Simulation summary

AcCuIrO5 (#2) / r2SCAN+U / largest spin magnetic moment in an atom-centered sphere: 0.79 μ_B / min E(other magnetic orders) − min E(altermagnetic orders): -7.8 meV per magnetic atom
SrPd4F12 (#204), (110) face, top layer 2 F, then 2 F and F and, on the other side, top layer F, then 2 Pd / r2SCAN / average surface formation energy: 0.51 J/m² / directionally averaged mean tensile surface stress f: -0.4 N/m
Sr2PbO4 (I4/mmm) / HSE06 / calculated min. direct gap: 3.291 eV [observed: Sr2PbO4 (orthorhombic Pbam): band gap = 1.75 eV (powder, 300 K, UV-Vis diffuse reflectance)]
SrCuPdF6 (#5) / r2SCAN+U / energy separation between the spin-up and spin-down valence band maxima: 0.37 eV / absolute difference between majority- and minority-spin CBM energies: 2.16 eV
Ca6Ga2Sb (#71) / r2SCAN / μ_0M: 0.045 T / spin polarization P at the Fermi energy: 12 %
ordered Sn0.25Ge0.75O2 (#71) / r2SCANh / net magnetization: 0.00 μB per atom
BaS2 (#140), evaluated at temperature T = 300 K / r2SCAN+rVV10 / phonon frequency below which 50% of the heat is carried: 48 1/cm / phonon frequency below which 90% of the heat is carried: 100 1/cm
PbFeIO6 (P312) / r2SCAN / C11: 205 GPa / C12: 108 GPa / C13: 59.4 GPa / C33: 109 GPa / C44: 39.8 GPa / C15: -16.7 GPa
Na2IrAgH6 (P-3m1) / r2SCAN shifted to the HSE06 gap / optical absorption edge at 1 μm⁻¹ (direct transitions only): 3.77 eV / calculated absorption edge offset above E_g: 0.49 eV / optical absorption edge at 10 μm⁻¹ (direct transitions only): 4.52 eV / absorption coefficient at 589 nm from direct transitions: 0.00 per μm / ideal solar conversion efficiency of a 0.5 micron thick PV cell without phonon-assisted absorption: 0.5 %
Sr4AlGe3 (#25) / r2SCAN / wavelength of the reflectance dip: 410 nm / dip reflectance: 40 %
SrCaAu2Zn2 (P21/c), 2 + 2 superlattice / HSE06 / electronic DOS in a window of about ±0.4 eV centered on the Fermi energy: 0.431 states/eV per atom
Ni2Si(001) (Pnma)/Pm(0001) (P6_3/mmc) interface / r2SCAN+rVV10 / work of interfacial separation: 3.48 J/m² / shortest interatomic distance across the interface: 2.59 Å / work function of the film minus that of the substrate: 1.37 eV
Mn2CrO4 (C2/c) / r2SCAN+U / square root of the a-axis mean-square displacement of Mn at 298 K: 0.070 Å / root-mean-square displacement of manganese atoms along b at 298 K: 0.069 Å / Mn c-axis RMS displacement at 298 K: 0.072 Å / square root of the a-axis mean-square displacement of Cr at 298 K: 0.061 Å / root-mean-square displacement of chromium atoms along b at 298 K: 0.062 Å / Cr c-axis RMS displacement at 298 K: 0.060 Å
Cu2CdGeTe2S2 (#5) / r2SCAN / ρ: 5.50 g/cc / energy above the convex hull of competing phases: 42 meV/atom / atomization energy per atom: 3.24 eV/atom
HgGa4Sb4Te (#160), +2% uniaxial deformation along [11-20] / PET-OMat-S (machine-learned potential) / cell volume per atom: 31.6 A^3/atom
Rb2Cd(SeO3)2 (#166), Cl dopant on an O site / r2SCAN with HSE06 band edges / number of unpaired electrons (q = +1): 0.00 / number of unpaired electrons (q = 0): 1 / number of unpaired electrons (q = -1): 0.00
Sc3MgO (#221) / vdW-DF-C09 / cell volume per atom: 17.7 A^3/atom
Cs2ZnNp2S6 (#12) / r2SCAN+rVV10 / formation energy: -1.55 eV/atom
LaNi2Al9 (#141) / r2SCAN / DOS at the Fermi level: 0.41 per eV per atom
Zn4Hg2Se4TeS (Cm) / PET-MAD-S 1.6 (machine-learned potential) / shear modulus (VRH average): 21.31 GPa / VRH Young's modulus: 56.36 GPa / Poisson's ratio (Hill): 0.323 / longitudinal wave velocity of the polycrystalline aggregate: 3.612 km s⁻¹ / polycrystalline transverse sound velocity: 1.849 km s⁻¹ / Debye temperature from elastic constants: 210.1 K
ordered Mg0.25Zn0.75O (#8), Mg-site vacancy, at the chemical potential limit most favorable to the defect / r2SCAN with HSE06 band edges (remark: further charges may be stable) / defect formation energy E^f for a mid-gap Fermi level: 3.74 eV
YScIn2O6 (#146) / r2SCAN / largest linear electro-optic coefficient: 2.70 pm/V / maximum electro-optic figure of merit n³r: 22.2 pm/V / highest n³r normalized by the relative permittivity in the field direction: 1.39 pm/V
CsHO (Cmc21), -3% biaxial strain in the (001) plane / G0W0+BSE / binding energy E_b of the lowest-energy direct exciton: 0.693 eV / 589 nm refractive index with excitonic contributions included: 1.789
YMoN3 (#15), (010) face, top layer 2 N, then Y, from the bulk band edges / r2SCAN / surface electron affinity χ: 3.93 eV